First-principles data

When TiVO4 (Aem2) is calculated with r2SCAN, the atomic volume is 11.5 Å3/atom.

When AcLaTl2Te3Se (Cm) (Cm order with 50% unlike pairs) is calculated with PBEsol, the atomic volume is 36.2 Å3/atom.

When InGaO3 (Cmc21) (-1% biaxial strain in the (010) plane) is calculated with r2SCAN+D3(BJ), the atomic volume is 12.2 Å3/atom. Measurements on unstrained InGaO3 (P63/mmc) find a volume of 11.42 Å³/atom (diffraction).

When RbCd2F5 (Immm) is calculated with r2SCAN, the atomic volume is 15.1 Å3/atom.

We ran r2SCAN on CrB2 (P63/mmc) and found that its atomic volume is 7.8 Å3/atom. Experiment gives CrB2 (P6/mmm) a volume of 7.82 Å³/atom (diffraction).

We ran r2SCAN on CaAg2SiS4 (I222) and found that its atomic volume is 21.2 Å3/atom.

We ran r2SCAN on Zr2V4TaMoGe4 (I4mm) and found that its atomic volume is 15.8 Å3/atom.

We ran r2SCAN on U3Co2Ni4 (P-1) and found that its atomic volume is 14.2 Å3/atom.

When MoSe2 (P-6m2) (at 1.5 GPa) is calculated with rev-vdW-DF2, the atomic volume is 21.6 Å3/atom.

We ran r2SCAN+rVV10 on ScHf2Ge4VSe12 (C2) and found that its atomic volume is 24.6 Å3/atom.

When LaCa4Mg (P4/mmm) is calculated with SevenNet-0 (machine-learned potential), the atomic volume is 38.1 Å3/atom.

When BaIn6 (Cmcm) is calculated with r2SCAN, the atomic volume is 30.1 Å3/atom.